First-principles data

| formula | symmetry | system | functional | remark | result | experiment |
|---|---|---|---|---|---|---|
| MnSbO | P4/nmm, tetragonal | - | r²SCAN+rVV10 | - | maximum atomic magnetic moment μ_max 3.71 Bohr magnetons; saturation magnetic polarisation J_s 0.00 T; absolute value of the spin polarization at E_F 0.0 % | - |
| LaRu₂Si₂ | I4/mmm, tetragonal | - | LAK | - | formation energy from the elements -0.9 eV/atom | - |
| InCuGa2O4 | P-6m2 | - | MACE-MPA-0+D3(BJ) (machine-learned potential) | without LO-TO splitting | highest phonon wavenumber at q = 0 (without LO–TO splitting) 689 cm⁻¹ | - |
| Ba₁₅SrTi₁₆O₄₈ | R3m, rhombohedral | - | r²SCAN+rVV10 | - | mean atomic volume 13 Å^3/atom | - |
| HfWTiC | P6̄m2, hexagonal | - | SCAN | doubtful: it includes the strain energy of another functional's geometry | formation energy from the elements -0.2 eV/atom | - |
| hexagonal tungsten monocarbide | P6̄m2, hexagonal | - | r2SCAN meta-GGA | - | lowest zone-centre optic mode frequency (negative when imaginary) 568.9 cm⁻¹; basal-plane resistivity due to electron-phonon scattering at room temperature 12.92 uOhm cm; phonon-limited resistivity along the c axis at room temperature 12.65 uOhm cm; electron-phonon coupling parameter 0.159; electronic MFP λ_e (T = 300 K) 25.12 nm | resistivity = 20 μΩ cm (298 K) |
| Al | Fm-3m | - | GGA-PBEsol | - | density of electronic states g(E) within roughly 0.2 eV on either side of the Fermi level 0.384 states/eV per atom; average electron speed at the Fermi level 14.91 10⁵ m/s; Hill-averaged shear modulus G_H 35.39 GPa; VRH Young's modulus 92.94 GPa; C11 122.6 GPa; C12 63.04 GPa | shear modulus = 27 GPa (fcc), Young's modulus = 70 GPa (thin rod), C11 = 108 GPa (fcc, single crystal, 298 K), C12 = 60.7 GPa (fcc, 298 K) |
| tetragonal BaCu₂S₂ | - | - | GGA-PBEsol | - | mean atomic volume 18 Å^3/atom | BaCu2S2 (Pnma): volume = 19.67 Å³/atom (diffraction) |
| Ag2BiTeI3 | Pm | - | HSE06 hybrid DFT | - | calculated bandgap 2.1 eV | - |
| Hf₃ZrO₈ | I4̄2m, tetragonal | - | GGA-PBEsol | - | static dielectric constant 59 | - |
| strontium monoaluminate | P6₃, hexagonal | - | a switching path (energies and Berry phases in r²SCAN) | - | intrinsic ferroelectric switching field E_sw 12.4 MV/cm | - |
| Cu3Au-type Pt₃Sn | - | - | r2SCAN meta-GGA | - | mean atomic volume 16 Å^3/atom | volume = 16.00 Å³/atom (diffraction) |
| titanium diantimonide | I4/mcm, tetragonal | biaxially strained by +0.5% in the (001) plane | vdW-DF2 | - | mean atomic volume 25 Å^3/atom | unstrained TiSb2 (I4/mcm): volume = 21.42 Å³/atom (293 K, diffraction) |
| NaSc₂Ti₂O₄ | P3̄m1, trigonal | - | r2SCAN meta-GGA | - | volumetric mass density 4.31 g/cc; energy relative to competing phases 85 meV/atom; cohesive energy (E_coh) 6.04 eV/atom; density of states at the Fermi energy 0.21 per eV per atom | - |
| Ti₂Mg | P6₃/mmc, hexagonal | - | DFT-LDA | - | calculated bandgap 0.0 eV | - |
| Cu₆NiS₇ | R3, rhombohedral | - | r2SCAN meta-GGA | - | volumetric mass density 4.61 g/cc; energy relative to competing phases 17 meV/atom; cohesive energy (E_coh) 3.78 eV/atom; density of states at the Fermi energy 0.73 per eV per atom | - |
| Ba₂PI | R3̄m, rhombohedral | - | HSE06 hybrid DFT | - | calculated min. direct gap 1.91 eV | - |
| BaZnGeF | P4/nmm, tetragonal | - | r²SCAN+rVV10 | - | minimum plasma frequency over polarization directions 0.29 eV; fraction of incident solar radiation absorbed by a flat surface 61 %; Q_LSP (−ε′/ε″) at 633 nm 0.00; optical reflectivity at a wavelength of 633 nm 28 % | - |
| diamond (carbon) | - | - | revPBE | - | hole conductivity effective mass (directional harmonic mean) 0.343 m0 | hole mass = 0.75 m_e (diamond, 300 K, density-of-states) |
| GaAl | P4/mmm, tetragonal | - | r2SCAN meta-GGA | - | average interband ε_2 from 800 to 2500 nm 38.1; average C_abs/V of a small sphere in water (λ = 700–1350 nm) 0.8 μm² per μm³; average C_abs/V of a small sphere in water (λ = 400–700 nm) 1.7 μm² per μm³ | - |
| Cs₃BP₂ | C2/c, monoclinic | - | HSE06 hybrid DFT | - | calculated bandgap 2.5 eV | - |
| fcc gold | - | - | GGA-PBEsol | - | density of electronic states g(E) within roughly 0.2 eV on either side of the Fermi level 0.283 states/eV per atom; average electron speed at the Fermi level 13.39 10⁵ m/s; Hill-averaged shear modulus G_H 24.31 GPa; VRH Young's modulus 69.72 GPa; C11 194.6 GPa; C12 167.4 GPa | shear modulus = 28.5 GPa (polycrystal, hard-drawn), Young's modulus = 79 GPa, C11 = 192.3 GPa (fcc, 298 K), C12 = 163.1 GPa (single crystal, 300 K, adiabatic) |
| molybdenum | Im3̄m, cubic | P = 10 GPa | MEAM (force field) | - | mean atomic volume 15 Å^3/atom | Mo (Im-3m) at ambient pressure: volume = 15.57 Å³/atom (diffraction) |
| Lu₂Rh₃Pt | R3̄m, rhombohedral | - | GGA-PBEsol | - | mean atomic volume 17 Å^3/atom | - |